[rVV10] 1T-PtS2, under biaxial strain of -1.5% in the (10-10) plane: atomic volume = 18.7 A^3/atom; vs observed: unstrained PtS2 (P-3m1): volume 18.26 Å³/atom (diffraction)
[r2SCAN] Ti4O3N2 (C2, monoclinic): atomic volume = 10.1 A^3/atom
[HSE06] Ca2HgAs2 (Cmc21): atomic volume = 25.5 A^3/atom
[r²SCAN+rVV10] C12H16AgBF4N4O2 (P-4, tetragonal): atomic volume = 10.1 A^3/atom; vs observed: volume 11.48 Å³/atom (293 K, diffraction)
[PET-OMat-S (machine-learned potential)] AlCoNbLi (F-43m, cubic), -0.8% uniaxial deformation along [110]: atomic volume = 13.2 A^3/atom
[r2SCAN] Mg3Si2 (P43212, tetragonal): atomic volume = 18.7 A^3/atom
[OFR2] IrLaSiO (P4/nmm, tetragonal): atomic volume = 16.3 A^3/atom
[r²SCAN+rVV10] SnCuSrLiSe4 (I-4, tetragonal): atomic volume = 24.9 A^3/atom
[OFR2] CoZrSi (P4/nmm, tetragonal): atomic volume = 14.7 A^3/atom
[r2SCAN] ZnCr3B (P4mm, tetragonal): atomic volume = 13.5 A^3/atom
[r2SCAN] SnSr4GeO8 (C2/m, monoclinic): atomic volume = 13.8 A^3/atom
[SevenNet-0 (machine-learned potential)] RuPdF6 (P3, trigonal): atomic volume = 14.3 A^3/atom
[vdW-DF] Sn2Cd2MgSe5 (R3m, rhombohedral): atomic volume = 26.5 A^3/atom
[PET-OMAD-S (machine-learned potential)] HfWSi (Pnma): atomic volume = 16.2 A^3/atom
[r2SCAN] MgCrIr2 (P4/mmm): atomic volume = 14.2 A^3/atom
[PBEsol] AlGa4P3Sb2 (Imm2, orthorhombic): atomic volume = 23.3 A^3/atom
[r2SCAN] Mn2AlGe2 (Cmce): atomic volume = 14.5 A^3/atom
[r2SCAN] GaNi4Nb (C2/m, monoclinic), under biaxial strain of +2% in the (010) plane: atomic volume = 12.3 A^3/atom
[r2SCAN] Rh3In4 (R-3m): atomic volume = 18.3 A^3/atom
[SevenNet-0 (machine-learned potential)] Sn3NiPd2La3 (P-62m, hexagonal): atomic volume = 23.6 A^3/atom
[r2SCAN] Mg2Ge0.114Si0.886 (Fm-3m, cubic), chemically disordered alloy: atomic volume = 21.2 A^3/atom
[r2SCAN] CaPtO3 (R-3): atomic volume = 12.7 A^3/atom; vs observed: CaPtO3 (Cmcm): volume 11.40 Å³/atom (diffraction)
[r2SCAN] IrNi2CoSc4 (R-3m, rhombohedral): atomic volume = 16.0 A^3/atom
[r2SCAN] Ni3As2Se2 (C2/m, monoclinic): atomic volume = 15.8 A^3/atom
[PBEsol] AlLaO3 (P21/m, monoclinic): atomic volume = 13.9 A^3/atom; vs observed: AlLaO3 (Pm-3m): volume 11.11 Å³/atom (diffraction)
[r2SCAN] In2Ba4Te2Se5 (P4/mbm, tetragonal): atomic volume = 33.2 A^3/atom
[PBEsol] InRu2Nb (I4/mmm, tetragonal): atomic volume = 15.7 A^3/atom
[PBEsol] GaPtNiCa2 (Imm2, orthorhombic), at 4.5 gigapascals: atomic volume = 18.7 A^3/atom
[r2SCAN] Zn2SrBaSi2 (P-3m1, trigonal): atomic volume = 25.3 A^3/atom
[PBE0] EuPO4 (P21/c, monoclinic): atomic volume = 11.8 A^3/atom; vs observed: volume 11.57 Å³/atom (diffraction)
[MACE-MPA-0 (machine-learned potential)] V2MoCr (Fm-3m): atomic volume = 13.5 A^3/atom
[PBEsol] Hf2GeSiO8 (Cmm2, orthorhombic): atomic volume = 10.4 A^3/atom